Calculated properties

| formula | space group | case | experimental value | functional | remark | result |
|---|---|---|---|---|---|---|
| Bi4 Rb1 Se7 | C2/m | - | - | HSE06 | - | calculated lowest direct bandgap 1.44 eV |
| B2 YMg | Pm-3m | - | formation enthalpy = -25.2 kJ/mol, or -0.1306 eV/atom (powder) | RPBE | - | formation energy per atom -0.11 eV per atom |
| WC-type ZrSe | - | - | - | r²SCAN | - | bulk modulus B_0 126 GPa |
| Ti2Cu3 | I4/mmm | - | - | PBEsol+DMFT at 600 K with a fixed double counting | - | proportion of states on the magnetic ions at the poorer edge of the DMFT band gap, defined as 0 if the gap is absent or set by a broad band 0.00 % |
| Ba1 Cr1 S2 | P4/nmm | - | - | r2SCAN+rVV10 | - | highest spin moment of any atom 3.227 μB |
| Pd(110)/ZnSnAs₂(110) stack | - | - | - | r2SCAN+rVV10 | this method failed a lab check: work of separation | separation work 3.02 J/m2 |
| Ag4HfTe4 | I-42m | - | - | r²SCAN | - | bulk modulus B_0 38 GPa |
| Ti6Au2ON | Fm-3m | - | - | r²SCAN | - | mean atomic volume 13.9 Å³/atom |
| HfO2 | Pca21 | Ta on Hf's site next to Zr on Hf's site | - | HSE06 | some electrons of Ta_Hf(-3) may be the host's own | pairing energy (positive if bound) for (Ta_Hf-Zr_Hf)⁻³ from Ta_Hf⁻³ + Zr_Hf⁰ 0.16 eV |
| Ba1 Fe1 La1 Mg2 | Imma | ordered C2/m structure | - | SCAN+rVV10 | doubtful: it includes the strain energy of another functional's geometry | energy relative to the ordered P4/mmm structure 46.63 meV atom⁻¹ |
| B6 Be5 Li8 O18 | P1̄ | - | - | HSE06 | - | calculated lowest direct bandgap 7.78 eV; calculated E_g (with SOC) 7.67 eV |
| SrIr2O6 | P-31m | +1.8% shear strain between [11-20] and [1-100] | - | r²SCAN | doubtful | lowest Γ-point phonon frequency excluding acoustic modes (imaginary reported as negative) -40.92 cm⁻¹ |